hybrid DFT (HSE06) gives the (100) surface of BaCa2(CO3)2F2 (space group Cmcm) (ending in half a plane of BaF2 over CaO, from the bulk band edges) a surface electron affinity χ of -0.1 eV.

As measured, NiO (Fm-3m) has a shear modulus of 84 GPa (298 K, fully dense), a Young's modulus of 231.9 GPa (single crystal, 298 K), a Poisson's ratio of 0.28 (single crystal, 298 K), a density of 6.67 g/cm³ (bunsenite) and a bulk modulus of 196 GPa (NaCl type). r2SCAN+U predicts that rock-salt nickel(II) oxide has a shear modulus G of 108 GPa, an E of 277 GPa, a lateral contraction ratio ν of 0.28, a mass density of 6.78 g/cm³, a bulk modulus under hydrostatic loading of 213 GPa and an elastic anisotropy index Aᵁ of 0.19.

DFT (r2SCAN) predicts that Ta$_3$Co (space group Pm$\bar{3}$n) has a real part of the dielectric function at 633 nm of -6.3 and an imaginary permittivity ε″ at 633 nm of 42.

r2SCAN shifted to the HSE06 gap predicts that RbVO$_2$(SO$_4$) (space group P2$_1$2$_1$2$_1$) has a refractive index along the a axis at 589 nm of 1.91, a refractive index at 589 nm for light polarized along b of 1.89 and a refractive index at 589 nm for light polarized along c of 1.80.

r2SCAN+rVV10 gives a-Zn$_{0.64}$Sn$_{0.29}$Ga$_{0.07}$O$_x$ (remark: a learned potential made the glass) a site-averaged Ga Born charge of 2.93 e, a site-averaged O Born charge of -2.05 e, a site-averaged Sn Born charge of 3.91 e and a site-averaged Zn Born charge of 2.16 e.

DFT (r2SCAN) predicts that MnPd3Cu (space group C2/c) has an average Bader volume per Mn atom of 10.8 Å³, an average Bader volume per Pd atom of 16.3 Å³ and an average Bader volume per Cu atom of 11.7 Å³.

DFT (r2SCAN) gives Y$_2$MgCu$_2$ (space group Cmmm) a real part of the dielectric function at 633 nm of -5.4 and an imaginary permittivity ε″ at 633 nm of 12.

DFT (r2SCAN) predicts that Fe$_5$Ge (space group P$\bar{3}$m1) has a net magnetization of 2.1 μB per atom.

DFT (r2SCAN) gives Ni3Au3Sn2 (space group Pm) a volume of 16 Å³ per atom.

r2SCAN+rVV10 gives SrGeSe$_3$ (space group P2$_1$/c) an effective hole mass along a direction tilted 11° from the normal to the b–c plane of 0.23 m0, a valence-band hole effective mass at an angle of 11° to c of 1.7 m0 and a hole effective mass along the b axis of 4.6 m0.

DFT-LDA predicts that Hg2Mg2Se3Te (space group P-4m2) (+0.8% biaxial strain in the (100) plane) has a min. optical phonon freq. at Γ (imag. as negative) of 16.39 cm^-1.

DFT (r2SCAN) gives AuIrS$_4$ (space group P2/m) a shear modulus G of 49.8 GPa, an E of 120 GPa, a lateral contraction ratio ν of 0.21, a mass density of 7.56 g/cm³, a bulk modulus under hydrostatic loading of 63.3 GPa and an elastic anisotropy index Aᵁ of 1.1.